Computed values

Compound, Space group, Method, Luminescence energy of divalent manganese [eV]
CdAl2Br8, "Pc, #7", "a hybrid's calculation of manganese's light (HSE06 ΔSCF on r2SCAN+U's structure, scaled to measurement)", 2.08
Sr2CaF6, "Immm, #71", "a hybrid's calculation of manganese's light (HSE06 ΔSCF on r2SCAN+U's structure, scaled to measurement)", 2.422
Lu2CdO4, "Fd-3m, #227", "a hybrid's calculation of manganese's light (HSE06 ΔSCF on r2SCAN+U's structure, scaled to measurement)", 2.549
Mg3ZnO4, Pm-3m, "a hybrid's calculation of manganese's light (HSE06 ΔSCF on r2SCAN+U's structure, scaled to measurement)", 1.63